Calculated properties

Compound & Symmetry & Case & Theory & Remark & Result & lab value \\
\hline
orthorhombic Y3S4 & Cmmm, #65 & - & DFT-r2SCAN & - & bulk modulus 68 GPa & - \\
trigonal HfCu2P2 & P-3m1, #164 & at 2 GPa & DFT-r2SCAN & - & lowest optical phonon at the zone centre (negative if imaginary) 114.3 cm⁻¹ & - \\
Ga3AlNAs3 & Cm & - & HSEsol & - & volume 19.0 Å³/atom & - \\
BaMg2IrAl & P4/mmm & 193Ir Mössbauer spectrum & DFT-r2SCAN & - & isomer shift against Ir metal (Ir) 0.69 mm/s & - \\
orthorhombic AuAg5Y6 & Cmmm, #65 & (001) face, outermost layer a half-occupied layer of Ag, subsurface 3 Y & DFT-r2SCAN & - & tensile surface stress averaged over directions 0.7 N/m & - \\
monoclinic PmNdK2S4 & P2/m, #10 & - & r2SCAN+rVV10 & - & hole mass (along b) 0.67 m_e; hole mass (along a) 0.68 m_e; hole mass (normal to the ab plane) 3.2 m_e & - \\
diamond cubic Si & - & pair made of interstitial fluorine and gold on a lattice site & DFT-HSE06 & - & net spin moment (charge +2) 0 μB; net spin moment (charge +1) 1 μB; net spin moment (charge -1) 1 μB & - \\
orthorhombic Cu4CdCaO6 & Pmm2, #25 & -3% biaxial strain in the (100) plane & HSE12s & - & density of states within about 0.4 eV of the Fermi level 0.209 states/eV per atom; energy relative to the unstrained cell 8.467 meV/atom; mean in-plane stress, positive in tension -3.921 GPa & - \\
Rb3TlV2Cl9 & C2/m & - & DFT-HSE06 & - & calculated least direct gap 0.61 eV; calculated band gap with spin-orbit coupling 0.59 eV & - \\
monoclinic Sc2SiGeO7 & Cm, #8 & -1.5% biaxial strain in the (001) plane & DFT-r2SCAN & - & energy relative to the unstrained cell 3.419 meV/atom; mean in-plane stress, positive in tension -3.025 GPa & - \\
hexagonal CrNb3 & P63/mmc, #194 & - & DFT-PBEsol & - & volume 16.5 Å³/atom & - \\
cubic SnCo4S8 & F-43m, #216 & at 600 K & DFT-r2SCAN & - & frequency below which heat is carried (50%) 58 cm-1; frequency below which heat is carried (90%) 128 cm-1 & - \\
monoclinic Cd2Rb2TeSe2 & C2/m, #12 & - & r2SCAN+rVV10 & - & field gradient Vzz (Rb) 4.93 ×10²¹ V/m²; field gradient's asymmetry (Rb) 0.33; quadrupole coupling size (Rb) 15.9 MHz; highest NQR line (Rb) 8.10 MHz; field gradient Vzz (Cd) 3.34 ×10²¹ V/m²; field gradient's asymmetry (Cd) 0.09 & - \\
monoclinic Au2Tl2P2Se6 & C2/m, #12 & negative charge carriers (e⁻) & r2SCAN with spin–orbit coupling & The undoped crystal's own electrons and holes change the coefficient by 10 μV/K or more up to 10¹⁸ per cm³ at 900 K, and the second set's often at heavier doping and lower temperature too. Those values hang on the gap, and on giving electrons and holes the same relaxation time. r2SCAN usually makes a gap too narrow. HSE06 gives these bands a gap of 1.55 eV & Seebeck coefficient at 600 K (doping 1e+18 per cm³) -540 μV/K; Seebeck coefficient at 600 K (doping 1e+19 per cm³) -346 μV/K; Seebeck coefficient at 600 K (doping 1e+20 per cm³) -177 μV/K; Seebeck coefficient at 600 K (doping 1e+21 per cm³) -59 μV/K & - \\
trigonal Si4CGe3 & P3m1, #156 & (11-20) face, 9.2 Å film & DFT-HSE06 & - & calculated band gap 0.69 eV & - \\
chalcopyrite ZnGeAs2 & - & - & DFT-r2SCAN & - & shear modulus 44 GPa; Young's modulus 109 GPa & - \\
tetragonal Ni2Ca5As & I4/mcm, #140 & - & DFT-r2SCAN & - & bulk modulus 41 GPa & - \\
Mg4AgIn2 & Cmmm & - & DFT-r2SCAN & - & mean Bader charge (Mg) 1.41 e; mean Bader charge (Ag) -2.62 e; mean Bader charge (In) -1.52 e & - \\
triclinic Cr2YSr3O8 & P1, #1 & - & r2SCAN+U shifted to the HSE06 gap & - & calculated onset above band gap 0.13 eV; onset of direct absorption at 10 per μm 2.13 eV; efficiency of an ideal solar cell 0.5 μm thick by direct absorption 14.5 % & - \\
monoclinic In6N2P3Sb & Pm, #6 & - & r2SCAN+SOC & - & density of states within about 0.4 eV of the Fermi level 0.084 states/eV per atom & - \\
Tl4PbTe3 & I4/mcm & - & r2SCAN+rVV10 & - & volume 32.3 Å³/atom & volume 31.96 Å³/atom (diffraction) \\
orthorhombic FeLa4Sb2Se10 & Pbcm, #57 & - & r2SCAN+rVV10 & - & formation energy -1.51 eV/atom & - \\
trigonal Y2CH2 & P-3m1, #164 & - & r2SCAN with spin–orbit coupling & The undoped crystal's own electrons and holes change the coefficient by 10 μV/K or more up to 10²⁰ per cm³ at 300 K, up to 10²⁰ at 600 K and up to 10²⁰ at 900 K, and the second set's often at heavier doping and lower temperature too. Those values, of which some even have their sign reversed, hang on the overlap, and on giving electrons and holes the same relaxation time. r2SCAN can close a real gap. HSE06 gives these bands no gap & undoped Seebeck coefficient (300 K) -27 μV/K; undoped Seebeck coefficient (600 K) -40 μV/K; undoped Seebeck coefficient (900 K) -45 μV/K & - \\
tetragonal SnNi12Hf3 & P4/mmm, #123 & - & DFT-r2SCAN & - & interband ε2 (0.5 eV) 19; interband ε2 (0.75 eV) 21; interband ε2 (1 eV) 42; interband ε2 (1.25 eV) 41; interband ε2 (1.5 eV) 46; interband ε2 (2 eV) 33 & - \\
NbVFe2Sb2 & Pm & - & DFT-r2SCAN & - & formation energy -0.17 eV/atom & - \\
Ag2ZrF7 & C2/c & - & DFT-r2SCAN & - & gap slope with pressure -7.3 meV/GPa; calculated gap slope with log volume 0.43 eV; calculated least direct gap slope with log volume -0.70 eV; log moment slope with log volume 0.07; hydrostatic bulk modulus 59.7 GPa & - \\
In2AlN3 & Cmc21 & - & DFT-r2SCAN & - & vibrational free energy (50 K) 74 meV/atom; vibrational free energy (100 K) 72 meV/atom; vibrational free energy (200 K) 64 meV/atom; vibrational free energy (298 K) 48 meV/atom; vibrational free energy (600 K) -33 meV/atom; vibrational free energy (1000 K) -195 meV/atom & - \\
orthorhombic Al2Ca3Sb4 & Pnnm, #58 & - & DFT-HSE06 & - & calculated band gap 0.58 eV & - \\
Pm-3m RbAu(110) on Fm-3m KI(110) & - & - & r2SCAN+rVV10 with HSE06 band edges & - & valence offset (film less substrate) 2.56 eV; conduction offset (film less substrate) -1.97 eV & - \\
monoclinic PtTaS2Te2 & P2/m, #10 & - & LDA (VWN) & - & density of states within about 0.2 eV of the Fermi level 0.550 states/eV per atom & - \\
trigonal Hf2NbCr3N6 & P3m1, #156 & at 5 GPa & DFT-PBEsol & - & volume 9.6 Å³/atom & - \\
B2 AlRh & - & - & DFT (LDA) & without LO-TO splitting & highest zone-center phonon frequency 294 cm-1 & - \\